Calculated properties

Calculations on SnHgSrBa (P4/nmm) with r²SCAN yield a volume per atom of 35 Å3/atom.

With r²SCAN, we obtain for Zr2Pd2Ag (P4/mbm) a C11 of 190 GPa, a C12 of 104 GPa, a C13 of 119 GPa, a C33 of 181 GPa, a C44 of 49.6 GPa and a C66 of 56.6 GPa.

With r2SCAN+rVV10 shifted to the HSE06 gap, we obtain for copper(I) tetrabromoaluminate (P-42c) a static index of refraction (electronic only) of 1.86, an ε∞ of 3.46, an index of refraction at 589 nm of 1.90, a static electronic birefringence of 0.009, a Δn at 589 nm of 0.012 and an Abbe number (νd) of 32.

With HSE, we obtain for CuRh2W (Pmmm) (remark: without LO-TO splitting) an ω_max(Γ) of 237 cm^-1.

With rVV10, we obtain for an ultrathin sheet of W3S4Te2 (Cm) (thickness 1 layer) a cleaving energy of 0.5 J/m^2.

Calculations on Ga2Pd8Si (C2/m) with r²SCAN yield a ρλ along the worst axis of 21.7 ×10⁻¹⁶ Ω m².

Calculations on Cu at an interstitial site in Te2SeO7 (Pmn21) (at the chemical potentials of the host's decomposition phases) with r2SCAN+rVV10 with HSE06 band edges (remark: further charges may be stable) yield an E_form at the VBM (q = +3) of -1.86 eV, an E_form at the VBM (q = +2) of -1.91 eV, an E_form at the VBM (q = 0) of 1.23 eV and an E_form at the VBM (q = -1) of 3.17 eV.

Calculations on ZnLi2GeTe4 (I-4) with AMSET without the carriers' screening of phonons (r2SCAN's bands fitted to HSE06's, with spin-orbit coupling) yield an AMSET-calculated hole mobility μh at 600 K of 29 cm² V⁻¹ s⁻¹, a (S²σ)_max for hole doping (AMSET, T = 600 K) of 12.6 μW/(cm K²), a Seebeck coefficient calculated with AMSET at 600 K and a hole concentration of 10¹⁹ cm⁻³ of 353 uV/K, a p-type zT_max at 600 K for an assumed κ_lat of 0.46, a hole drift mobility along the second-best axis at T = 600 K from AMSET of 27 cm² V⁻¹ s⁻¹ and an inverse hole lifetime due to polar phonons in the impurity-free crystal at 600 K of 97.5 per ps.

Calculations on Sm2SCl4 (C2/c) with r²SCAN yield a volume per atom of 24 Å3/atom. Measurements on it find a volume of 24.13 Å³/atom (diffraction).

With r²SCAN, we obtain for In2ZnSr5 (Pbam) a volume per atom of 36 Å3/atom.

With r2SCAN+U+rVV10, we obtain for Mn2NiO8 (P-3) a basal-plane hole effective mass of 1.7 m₀ and a hole effective mass along c of 12 m₀.

With r2SCAN + SOC, we obtain for conduction electrons in H-lanthanum borate an absolute Seebeck coefficient S(T = 300 K) at doping level N = 1e+18 cm⁻³ of -663 uV/K, an absolute Seebeck coefficient S(T = 300 K) at doping level N = 1e+19 cm⁻³ of -465 uV/K, an absolute Seebeck coefficient S(T = 300 K) at doping level N = 1e+20 cm⁻³ of -269 uV/K and an absolute Seebeck coefficient S(T = 300 K) at doping level N = 1e+21 cm⁻³ of -100 uV/K.